* 2H-WS2 (space group P63/mmc): HSE06 electronic permittivity 10.2, refractive index 3.20, birefringence 1.305, reflectance below the gap 0.274, electronic polarisability 9.80 Å³ per formula unit; vs observed: refractive index 2.44 (layered, uniaxial, at 1550 nm, along c, spectroscopic ellipsometry), size of the birefringence 1.31 (roughly, optically negative, for light of 1,550 nm, by spectroscopic ellipsometry, on exfoliated multilayer flakes); WS2 (3R, R3m): electronic permittivity 19 (in the basal plane, 298 K, derived from reflectance at 0.83 um)
* Ru2CuAl6 (space group C2/m): AM05 density of states within about 0.2 eV of the Fermi level 0.209 states/eV per atom
* C2Cl4S2 (space group P2_1/c), under 3 GPa pressure: HSE06+D3(BJ) calculated smallest direct gap 4.128 eV
* KCaP3O9 (space group Pnma): r²SCAN electron density of states mass 0.58 m_e, effective density of conduction states at 300 K 1.1e+19 per cm³, distance to the next conduction band 0.78 eV, hole mass 11 m_e, hole density of states mass 20 m_e, effective density of valence states at 300 K 2.2e+21 per cm³
* molybdenum tetrafluoride (space group Fmmm): r2SCAN+U+rVV10 Neel temperature 62 K, mean field temperature 161 K, Curie Weiss temperature -209 K, magnon bandwidth 42 meV, fastest magnon speed 18 km/s
* Nb2Se(100) on GdNbO4(110): r2SCAN+rVV10 shortest distance across 2.16 Å, interface dipole 1.46 eV
* Cs2Ca2BiSb (space group P4mm): r2SCAN+rVV10 formation energy -0.98 eV/atom
* W0.5Mo0.5S2/PtTeSe heterobilayer: r2SCAN+rVV10 binding energy 16.11 meV/Å², spacing 3.387 Å, interface dipole -0.035 eV
* BaGeN2 (space group I-42d): r²SCAN field gradient Vzz (Ba) 9.05 ×10²¹ V/m², field gradient's asymmetry (Ba) 0.00, quadrupole coupling size (Ba) 51.7 MHz, highest NQR line (Ba) 25.8 MHz, field gradient Vzz (Ge) 3.47 ×10²¹ V/m², field gradient's asymmetry (Ge) 0.00
* CsRb2GaBi2 (space group Ibam): r2SCAN+rVV10 energy above hull 44 meV/atom, cohesive energy 2.20 eV/atom, density 4.93 g/cm³, formation energy with spin-orbit coupling -0.433 eV/atom
* LaIrIn5 (space group P4/mmm): r²SCAN highest phonon frequency 183 cm-1, mean phonon frequency 108 cm-1, Debye temperature of the mean phonon frequency 206 K, widest phonon gap 0 cm-1, zero point energy 20.0 meV/atom, isochoric specific heat at 298 K 0.188 J/(g K)
* Al2S3 (space group Cc), at 600 K: r²SCAN median free path (heat carriers) 40 nm, median speed (heat carriers) 3.1 km/s, median lifetime (heat carriers) 12 ps